Computed values

Ce5Ta2O12 in C2/m, monoclinic by r2SCAN+U → formation enthalpy -3.7 eV atom⁻¹
Rb3GdV2O8 in P-3m1 by r2SCAN → paramagnetic Curie temperature θ_p -1.5 K
BaPtAgSb2 in P4/nmm, tetragonal by r2SCAN+rVV10 → CIELAB lightness L* 66, CIELAB a* -1, CIELAB b* -7, CIELAB chroma C* 7
NaLaTi2O6 (sodium lanthanum titanate) in C2/m, monoclinic by r2SCAN → crystallographic density D_x 5.07 g/cm³, energy relative to competing phases -23 meV atom⁻¹, crystal binding energy relative to isolated atoms 6.48 eV atom⁻¹
PbBiPuO6 in P-31c, trigonal by r2SCAN shifted to the HSE06 gap → long-wavelength refractive index 2.51, optical permittivity ε_opt 6.30, index of refraction at 589 nm 2.80, birefringence in the long-wavelength limit 0.273, birefringence at 589 nm 0.354, E_onset (direct absorption, α = 1/μm) 2.53 eV
Ta3Nb4W2 in C2/m by r2SCAN → ⟨q_Bader⟩(Ta) 0.21 e, ⟨q_Bader⟩(Nb) 0.19 e, ⟨q_Bader⟩(W) -0.68 e
Rh2ZnMg in P4/mmm by HSE06 → cell volume per atom 14 Å3/atom
Rb6Ta4S25 in C2/c, monoclinic by HSE06 → calculated bandgap energy 2.4 eV [lab value: band gap = 2.35 eV (powder, diffuse reflectance)]
Na3CeY2S6 in C2/m, monoclinic by r2SCAN → energy separation between the spin-up and spin-down valence band maxima 2.00 eV, onset of opposite-spin states above the bottom of the conduction band 0.07 eV
AgTeSe3 in C2/m, monoclinic by r2SCAN+rVV10 → V_zz at the Ag nucleus 4.45 ×10²¹ V/m², (V_xx − V_yy)/V_zz at the Ag site 0.64, V_zz at the Te nucleus -64.8 ×10²¹ V/m², (V_xx − V_yy)/V_zz at the Te site 0.01
ordered InSb0.5P0.5 in I-42d, tetragonal, electrons in the conduction band by HSE06 with spin–orbit coupling → peak relaxation-time-normalized power factor at room temperature 0.86 ×10¹⁰ W/(m K² s), peak relaxation-time-normalized power factor at 600 K 2.3 ×10¹⁰ W/(m K² s), peak relaxation-time-normalized power factor at 900 K 6.3 ×10¹⁰ W/(m K² s)
In2S3 (indium sulfide) in Imm2, orthorhombic, hole carriers by r2SCAN with spin–orbit coupling → Seebeck coefficient (1e+18 cm⁻³ doping, 300 K) 601 μV K⁻¹, Seebeck coefficient (1e+19 cm⁻³ doping, 300 K) 403 μV K⁻¹, Seebeck coefficient (1e+20 cm⁻³ doping, 300 K) 212 μV K⁻¹, Seebeck coefficient (1e+21 cm⁻³ doping, 300 K) 53 μV K⁻¹